orthorhombic BaSc2O4 (space group Cmcm, #63); r2SCAN meta-GGA; energy of formation: -3.52 eV/atom
cubic YAu2Sn (space group Fm-3m, #225); GGA-PBE; volume: 21.9 Å³/atom
cubic K2Te (space group Fm-3m, #225), P = 4.5 GPa; GGA-PBEsol; volume: 36.0 Å³/atom; vs measured: K2Te (Fm-3m) at ambient pressure: volume 46.50 Å³/atom (diffraction)
Rb2KTlCl4 (space group R3m); r2SCAN+rVV10; density: 4.11 g/cm³; energy above competing phases: 12 meV/atom; cohesive energy: 3.28 eV/atom